Calculated properties

SnRhLa (P6̄2m, No. 189) was studied in Eliashberg theory (on r2SCAN's linear response, with PBEsol's spin-orbit correction), where its Sommerfeld coefficient γ in r2SCAN, with any correction for spin-orbit coupling equals 13.66 mJ/(mol K²), its superconducting temperature by anisotropic Eliashberg theory in r2SCAN, with any correction for spin-orbit coupling equals 7.2 K, its electron-phonon coupling λ equals 0.94, its superconducting temperature by isotropic Eliashberg theory equals 6.5 K, its spread of the superconducting gap over the Fermi surface in r2SCAN, with any correction for spin-orbit coupling equals 28 % and its London penetration depth without defects in r2SCAN, with any correction for spin-orbit coupling equals 105 nm. In experiments on it, the Sommerfeld coefficient is 11.16 mJ/(mol K²) (from the heat capacity, on a single crystal), the electron–phonon coupling constant is 0.47 (single crystal, by McMillan's formula, McMillan formula with mu* = 0.10) and the superconducting temperature is 1.9 K (from the heat capacity, on a single crystal).
Within Eliashberg theory (on r2SCAN's linear response, with PBEsol's spin-orbit correction), rock-salt hafnium nitride (Fm3̄m, No. 225) is found to have a Sommerfeld coefficient γ in r2SCAN, with any correction for spin-orbit coupling of 2.75 mJ/(mol K²), a superconducting temperature by anisotropic Eliashberg theory in r2SCAN, with any correction for spin-orbit coupling of 14.0 K, an electron-phonon coupling λ of 0.97, a superconducting temperature by isotropic Eliashberg theory of 13.3 K, a spread of the superconducting gap over the Fermi surface in r2SCAN, with any correction for spin-orbit coupling of 49 % and a London penetration depth without defects in r2SCAN, with any correction for spin-orbit coupling of 30 nm. Experimentally, it has a Sommerfeld coefficient of 2.72 mJ/(mol K²) (nearly stoichiometric composition) and a superconducting temperature of 6.2 K.
Within r2SCAN with the coupling to phonons, LaAl (Cmcm) is found to have a Sommerfeld coefficient γ in r2SCAN, with any correction for spin-orbit coupling of 1.85 mJ/(mol K²). Measurements on it find a Sommerfeld coefficient of 2 mJ/(mol K²) (from the low-temperature heat capacity, on a single crystal).
Within r2SCAN with the coupling to phonons, silver subfluoride (Ag2F) (P-3m1) is found to have a Sommerfeld coefficient γ in r2SCAN, with any correction for spin-orbit coupling of 1.02 mJ/(mol K²). When Ag2F (P-3m1) is measured, the Sommerfeld coefficient is 0.621 mJ/(mol K²).
Within Eliashberg theory (on r2SCAN's linear response, with PBEsol's spin-orbit correction), beta-Bi₂Pd is found to have a Sommerfeld coefficient γ in r2SCAN, with any correction for spin-orbit coupling of 10.01 mJ/(mol K²), a superconducting temperature by anisotropic Eliashberg theory in r2SCAN, with any correction for spin-orbit coupling of 6.7 K, an electron-phonon coupling λ of 1.69, a superconducting temperature by isotropic Eliashberg theory of 6.5 K, a spread of the superconducting gap over the Fermi surface in r2SCAN, with any correction for spin-orbit coupling of 27 % and a London penetration depth without defects in r2SCAN, with any correction for spin-orbit coupling of 67 nm. Experimentally, it has a Sommerfeld coefficient of 7.56 mJ/(mol K²) (β, single crystal, specific heat) and a superconducting temperature of 4.9 K (β, single crystal). Experimentally, Bi2Pd (alpha, monoclinic centrosymmetric, C2/m) has an electron–phonon coupling constant of 0.54 (single crystal, by McMillan's formula, heat capacity with McMillan analysis).
Within r2SCAN with the coupling to phonons, CoGa3 (P42/mnm) is found to have a Sommerfeld coefficient γ in r2SCAN, with any correction for spin-orbit coupling of 2.60 mJ/(mol K²). When CoGa3 (P42/mnm) is measured, the Sommerfeld coefficient is 2.5 mJ/(mol K²) (tetragonal).
Within r2SCAN with the coupling to phonons, vanadium disilicide (Ccce, No. 68) (spin-orbit: if heavy) is found to have a Sommerfeld coefficient γ in r2SCAN, with any correction for spin-orbit coupling of 5.81 mJ/(mol K²). In experiments on VSi2 (P6222), the Sommerfeld coefficient is 6.06 mJ/(mol K²) (low-temperature specific heat).
rock-salt titanium carbide (spin-orbit: if heavy) was studied in r2SCAN with the coupling to phonons, where its Sommerfeld coefficient γ in r2SCAN, with any correction for spin-orbit coupling equals 0.71 mJ/(mol K²). Experimentally, TiC (Fm-3m) has a Sommerfeld coefficient of 0.51 mJ/(mol K²) (B1 (NaCl type)).